Simulation summary

PBEsol with the coupling to phonons gives NbP (P63/mmc) a Sommerfeld constant γ of 3.10 mJ/(mol K²). As measured, NbP (I41md) has a Sommerfeld coefficient of 0.15 mJ/(mol K²) (below 10 K, from the heat capacity, on a single crystal).
PBEsol predicts that Zr3TiC4 (No. 221) has a directionally averaged linear coefficient of thermal expansion (CTE) at 300 K of 6.114 ×10⁻⁶ K⁻¹, a thermodynamic Grüneisen parameter γth at 300 K of 1.709, a molar heat capacity at constant pressure and 300 K of 150.64 J/(mol K) and a 298.15 K entropy of 127.84 J/(mol K).
a learned potential, harmonic, at constant volume, on a structure that the potential relaxed and DFT didn't gives TlCaF3 (No. 12) a harmonic vibrational heat capacity at T = 298 K using a machine-learning force field (MLFF) of 113.0 J/(mol K).
PBEsol gives half-Heusler LiZnAs (F-43m) a directionally averaged linear coefficient of thermal expansion (CTE) at 300 K of 16.47 ×10⁻⁶ K⁻¹, a thermodynamic Grüneisen parameter γth at 300 K of 1.350, a molar heat capacity at constant pressure and 300 K of 69.30 J/(mol K) and a 298.15 K entropy of 89.52 J/(mol K).